DFT results

r²SCAN gives triclinic Li5B3O4F6 [P1] a density of 2.66 g/cm³ and a cohesive energy of 5.26 eV/atom.

r²SCAN gives cubic AlCu2Li [Fm-3m] a resistivity at 300 K of a square wire 8 nm wide in r2SCAN of 12.4 μΩ cm.

r²SCAN predicts that Al2SiO5 [P-1] has a volume of 9.2 Å³/atom. Experiment gives Al2SiO5 (Pnnm) a volume of 10.71 Å³/atom (295 K, diffraction).

GGA-PBE gives tetragonal YLiK2H5 [P4/nmm] a volume of 15.2 Å³/atom.

MACE-MPA-0 (machine-learned potential) gives orthorhombic HfGe2SiO8 [C222] a lowest optical phonon at the zone centre (negative if imaginary) of 106.8 cm⁻¹.

r2SCAN+SOC gives orthorhombic ordered W0.5Mo0.5Si2 [Imma] (remark: doubtful: it includes the strain energy of another functional's geometry) a formation energy of -0.38 eV/atom.

GGA-PBE predicts that Ge3C [P-4m2] has a lowest optical phonon at the zone centre (negative if imaginary) of 100.1 cm⁻¹.

r²SCAN gives trigonal MnLi2S2 [P-3m1] a density of 2.75 g/cm³, an energy above competing phases of 54 meV/atom and a cohesive energy of 3.76 eV/atom.

GGA-PBE gives orthorhombic CdNa2H4 [Fddd] a net magnetic moment of 0.00 μB/atom.

r²SCAN gives rhombohedral Be4Co3As [R-3m] a largest atomic moment of 0.72 μB, a magnetisation of 0.00 T, a size of the spin polarisation at Fermi level of 0.0 % and a lead of parallel spins over the best other order of -6 meV per magnetic atom.

HSE predicts that Rb2PtAs2 [Cmcm] has a largest atomic moment of 0.21 μB and a magnetisation of 0.09 T.

GW (G0W0 from PBE) gives rock-salt SrSe [Fm-3m] a calculated band gap of 3.48 eV. Experimentally, SrSe (Fm-3m) has a band gap of 3.81 eV (NaCl type, single crystal, 2 K, indirect, X conduction band to Gamma valence band).

r2SCAN+rVV10 gives monoclinic CoTeBr [C2/m] a net magnetic moment of 0.00 μB/atom.

r²SCAN predicts that CsZnPO4 [Pnma] has a volume of 16.9 Å³/atom. Measurements on it find a volume of 16.92 Å³/atom (diffraction).

r²SCAN predicts that hexagonal In2BaP2 [P63/mmc] (temperature: 300) has a lattice thermal conductivity in its best direction at 300 K by the Boltzmann equation in r2SCAN of 7.44 W/(m K), a lattice thermal conductivity in r2SCAN at 300 K in the worst direction of 4.66 W/(m K), a ratio of the lattice thermal conductivity in r2SCAN at 300 K in the best direction to that in the worst of 1.6, a mean lattice thermal conductivity with one isotope of each element at 300 K by the Boltzmann equation in r2SCAN of 6.55 W/(m K), a mean width of the phonons, as a share of their frequency, in r2SCAN at 300 K of 1.3 % and a share of the heat-carrying phonons' scattering that is by four-phonon collisions at 300 K by the Boltzmann equation in r2SCAN of 9 %.

LDA gives cubic WCr3 [Fm-3m] (remark: doubtful: it includes the strain energy of another functional's geometry) an energy of mixing from Cr and W in the Im-3m structure of 67.48 meV/atom.

r2SCAN+rVV10 gives orthorhombic U2CsSe6 [Immm] (remark: the magnetic order is undecided) a largest atomic moment of 1.95 μB, a magnetisation of 0.17 T, a size of the spin polarisation at Fermi level of 48 % and a lead of parallel spins over the best other order of 0.0 meV per magnetic atom.

HSEsol gives orthorhombic AuLi3S2 [Ibam] a formation energy of -1.14 eV/atom.

r²SCAN predicts that tetragonal Ni4MgO5 [I4/m] has a density of 6.21 g/cm³, an energy above competing phases of 6 meV/atom and a cohesive energy of 4.99 eV/atom.

GGA-PBE gives Au3Cu [Pm-3m] a volume of 16.8 Å³/atom. When Au3Cu (Pm-3m) is measured, the volume is 17.07 Å³/atom (diffraction).

r²SCAN gives rhombohedral AlGe2TaO6 [R3] a bulk modulus of 38 GPa.

HSE06@PBE predicts that orthorhombic BrF3 [Cmc21] has a calculated band gap of 3.67 eV.

HSE06@PBE predicts that ilmenite-type MgGeO3 [R-3] has a calculated band gap of 5.72 eV. As measured, MgGeO3 (Pbca) has an optical gap of 5.68 eV (polycrystal, 295 K, diffuse reflectance).

HSE gives cubic K3OBr [Pm-3m] a calculated band gap of 2.16 eV.